Computed values

In experiments on NbPd3 (I4/mmm), a = 3.895, c = 7.913 Å (D022). DFT (PBEsol) predicts that D022 NbPd3 (I4/mmm, #139) has a lattice constant a of 3.876 Å, a lattice constant c of 7.961 Å, a density of 11.45 g/cm³ and a mean distance to the nearest neighbour of 2.741 Å.

Measurements on ZrAs (P63/mmc) at ambient pressure find a = 3.804, c = 12.867 Å (diffraction). r2SCAN meta-GGA gives TiP-type ZrAs (at 4 GPa) a lattice constant a of 3.788 Å, a lattice constant c of 12.80 Å, a density of 6.939 g/cm³, a mean distance to the nearest neighbour of 2.680 Å, a shortest distance from As to its first shell of neighbours of 2.649 Å and a longest distance from As to its first shell of neighbours of 2.773 Å.

DFT-LDA predicts that InGa2AsSb2 (I-4m2, #119) has a lattice constant a of 4.276 Å, a lattice constant c of 18.17 Å, a density of 5.724 g/cm³ and a mean distance to the nearest neighbour of 2.584 Å.

As measured, OsO2 (P42/mnm) at ambient pressure has a density of 11.37 g/cm³ (single crystal). As measured, OsO2 (tetragonal, P42/mnm) at ambient pressure has a = 4.51, c = 3.19 Å. DFT (PBEsol) gives rutile OsO2 (at 15 GPa) a lattice constant a of 4.371 Å, a lattice constant c of 3.159 Å, a density of 12.23 g/cm³, a mean distance to the nearest neighbour of 1.914 Å, a shortest distance from Os to its first shell of neighbours of 1.914 Å and a longest distance from Os to its first shell of neighbours of 1.970 Å.